Computed values

CaSn2Ge2Te5 in C2/m (temperature: 300) was studied in PET-OMAD, anharmonic (SCPH), at 300 K (on a structure that the potential relaxed and DFT didn't), where its SCPH atomic volume at 300 K using a machine learning interatomic potential equals 29.71 Å³ per atom and its vibrational entropy at 300 K from SCPH with a machine-learning potential equals 476 J/(mol K).

Within PET-OMAD, anharmonic (SCPH), at 300 K, on a structure that the potential relaxed and DFT didn't, ordered Ga0.5Al1.5O3 in R3 (temperature: 300) is found to have a SCPH atomic volume at 300 K using a machine learning interatomic potential of 8.95 Å³ per atom and a vibrational entropy at 300 K from SCPH with a machine-learning potential of 62.0 J/(mol K).

LaZn2Ga2 in I4/mmm (temperature: 300) was studied in PET-OMat, anharmonic (SCPH), at 300 K, on a structure that the potential relaxed and DFT didn't, where its SCPH atomic volume at 300 K using a machine learning interatomic potential equals 20.31 Å³ per atom and its vibrational entropy at 300 K from SCPH with a machine-learning potential equals 198.0 J/(mol K).

Within PET-OMAD, anharmonic (SCPH), at 300 K, on a structure that the potential relaxed and DFT didn't, LiRh6SiB3 in P-6m2 (temperature: 300) is found to have a SCPH atomic volume at 300 K using a machine learning interatomic potential of 11.33 Å³ per atom and a vibrational entropy at 300 K from SCPH with a machine-learning potential of 258 J/(mol K).

RbBeSb in P63/mmc (temperature: 300) was studied in PET-MAD, anharmonic (SCPH), at 300 K, on a structure that the potential relaxed and DFT didn't, where its SCPH atomic volume at 300 K using a machine learning interatomic potential equals 30.27 Å³ per atom and its vibrational entropy at 300 K from SCPH with a machine-learning potential equals 110.4 J/(mol K).

Ag2Pb3Se4 in R-3m (temperature: 300) was studied in PET-MAD, anharmonic (SCPH), at 300 K, on a structure that the potential relaxed and DFT didn't, where its SCPH atomic volume at 300 K using a machine learning interatomic potential equals 27.48 Å³ per atom and its vibrational entropy at 300 K from SCPH with a machine-learning potential equals 466.2 J/(mol K).

RbScSi in P4/nmm (temperature: 300) was studied in PET-OMAD, anharmonic (SCPH), at 300 K, on a structure that the potential relaxed and DFT didn't, where its SCPH atomic volume at 300 K using a machine learning interatomic potential equals 31.04 Å³ per atom and its vibrational entropy at 300 K from SCPH with a machine-learning potential equals 113.1 J/(mol K).

Within PET-OMAD, anharmonic (SCPH), at 300 K, on a structure that the potential relaxed and DFT didn't, CaRh6Si3B in P-6m2 (temperature: 300) is found to have a SCPH atomic volume at 300 K using a machine learning interatomic potential of 13.70 Å³ per atom and a vibrational entropy at 300 K from SCPH with a machine-learning potential of 292 J/(mol K).

Within PET-MAD, anharmonic (SCPH), at 300 K (on a structure that the potential relaxed and DFT didn't), Cs2PoI6 in Fm-3m (temperature: 300) is found to have a SCPH atomic volume at 300 K using a machine learning interatomic potential of 49.31 Å³ per atom and a vibrational entropy at 300 K from SCPH with a machine-learning potential of 539.1 J/(mol K). Experiment gives Cs2PoI6 (Fm-3m) a volume of 45.52 Å³/atom (diffraction).

Cs2PdC2 in P-3m1 (temperature: 300) was studied in PET-OMAD, anharmonic (SCPH), at 300 K (on a structure that the potential relaxed and DFT didn't), where its SCPH atomic volume at 300 K using a machine learning interatomic potential equals 28.83 Å³ per atom and its vibrational entropy at 300 K from SCPH with a machine-learning potential equals 198.0 J/(mol K). In experiments on it, the volume is 29.02 Å³/atom (diffraction).

Within PET-MAD, anharmonic (SCPH), at 300 K (on a structure that the potential relaxed and DFT didn't), ordered Hg0.5Cd1.5PI in P21 (temperature: 300) is found to have a SCPH atomic volume at 300 K using a machine learning interatomic potential of 33.49 Å³ per atom and a vibrational entropy at 300 K from SCPH with a machine-learning potential of 184.4 J/(mol K).

CaCuInP2 in P3m1 (temperature: 300) was studied in PET-MAD, anharmonic (SCPH), at 300 K, on a structure that the potential relaxed and DFT didn't, where its SCPH atomic volume at 300 K using a machine learning interatomic potential equals 20.93 Å³ per atom and its vibrational entropy at 300 K from SCPH with a machine-learning potential equals 159.0 J/(mol K).